Computed values

According to r²SCAN, KCd₂ScTe₄ [P3̄m1] has a ΔH_f of -0.99 eV atom⁻¹.
According to PBEsol, a (110) film of AgCuNiSn (about 9 Å thick, with Au for the outermost Sn) has a WF of 4.74 eV.
According to HSE06, CaMgGeO₄ [Pnma] (remark: without LO-TO splitting) has a highest-frequency Γ mode without LO–TO splitting of 788 cm-1.
According to r2SCAN+rVV10, hexagonal antiperovskite Ba3SbN [P63/mmc] has a mass per unit volume of 5.59 g/cc, an energy above the lowest-energy combination of other phases of -147 meV per atom and a crystal binding energy relative to isolated atoms of 3.99 eV atom⁻¹.
According to r2SCAN+U, LaFeTeO6 [P-31c] has a mass per unit volume of 5.67 g/cc and an energy above the lowest-energy combination of other phases of -24 meV per atom.
At the PBEsol+DMFT at 600 K level, Mn(HCO₃)₂ [P2₁/c] (double counting: following, kelvin: 600) shows a proportion of states on the magnetic ions at the poorer edge of the DMFT band gap, defined as 0 if the gap is absent or set by a broad band of 2 % and a DMFT average long-lived local moment per Mn atom of 4.9 μ_B.
According to PBEsol, CaBC₇ [P6̄m2] has a mass per unit volume of 2.31 g/cc and a Fermi-level density of states of 0.17 per eV per atom.
At the PET-OMat-S (machine-learned potential) level, GaAl2P2Sb [P3m1] (+2% uniaxial strain along [0001]) shows a volume per atom of 23.8 Å³ per atom.
According to SevenNet-l3i5 (machine-learned potential), B2 RuAl [Pm3̄m] (+1.6% [110] uniaxial strain) has a volume per atom of 13.6 Å³ per atom. When unstrained RuAl (Pm-3m) is measured, the volume is 13.39 Å³/atom (diffraction).
At the PBEsol level, the (001) surface of orthorhombic MoGe₂ (8.5 Å slab) shows a surface energy per unit area of 2.43 J/m^2.
At the r²SCAN level, Pb₅Sn₄Te₁₀ [P4/m] shows a mass per unit volume of 7.14 g/cc, an energy above the lowest-energy combination of other phases of 54 meV per atom, a crystal binding energy relative to isolated atoms of 2.95 eV atom⁻¹ and a Fermi-level density of states of 0.58 per eV per atom.
At the r2SCAN+U level, BeMn3O4 [I-42m] shows a largest atomic magnetic moment of 4.02 μ_B, a magnetisation μ_0M of 0.00 T and an energy of the lowest non-ferromagnetic order relative to the ferromagnetic state of -189 meV per magnetic atom.
According to r²SCAN, Sr2CuZn2P3 [P63/mmc] has a DOS effective mass of electrons m_de of 1.208 m0, a m*_e along the lightest axis of 0.40 m0, an electron effective mass in the heaviest direction of 0.70 m0, an interband spacing to the next-higher band at the electron band edge of 0.13 eV, a valence-band DOS effective mass of 0.857 m0 and a hole effective mass in the lightest direction of 0.262 m0.
According to r²SCAN, Cu3Cd4Ga [I4/mcm] has a ΔH_f of 0.05 eV atom⁻¹.
At the r2SCAN+U level, CrVO₃ [P2₁/c] shows a mass per unit volume of 5.05 g/cc and an energy above the lowest-energy combination of other phases of 4 meV per atom.
According to PBE, Mn₃Sb₄ [C2/m] has a mass per unit volume of 7.21 g/cc, an energy above the lowest-energy combination of other phases of 35 meV per atom, a crystal binding energy relative to isolated atoms of 3.18 eV atom⁻¹ and a Fermi-level density of states of 0.54 per eV per atom.
According to r2SCAN+rVV10, AgTaCl₇ [P1̄] has a calculated band gap of 0.00 eV.
According to rev-vdW-DF2, La₂GeI₂ [P3̄m1] has a mass per unit volume of 5.39 g/cc and an energy above the lowest-energy combination of other phases of -8 meV per atom.
At the r2SCAN+rVV10 level, Na2ReP2 [Ibam] shows a magnetic moment of 0.00 μB per atom.
According to r2SCAN+U, FeRhO₃ [R3m] has a largest atomic magnetic moment of 3.72 μ_B, a magnetisation μ_0M of 0.00 T and an energy of the lowest non-ferromagnetic order relative to the ferromagnetic state of -263 meV per magnetic atom.
At the HSE06 level, Li4MoO5 [P-1] shows a ΔH_f of -2.13 eV atom⁻¹.
At the r²SCAN level, MgZnGa [P6₃mc] shows a solar-weighted absorptance of a planar surface of 27 %, a plasmonic figure of merit −ε′/ε″ at 300 nm of 1.88, a reflectance at 300 nm of 77 %, a daylight transmittance at a film thickness of 10 nm of 11 % and a reflectivity difference ΔR between polarisations at λ = 300 nm of 9 points.
According to MACE-MPA-0 (machine-learned potential), TaVC₂ [P3̄m1] has a lowest Γ-point phonon frequency excluding acoustic modes (imaginary reported as negative) of 116.2 cm-1.
According to r²SCAN, rock salt CaTe (under 0.5 GPa) has a m_e* of 0.36 m0.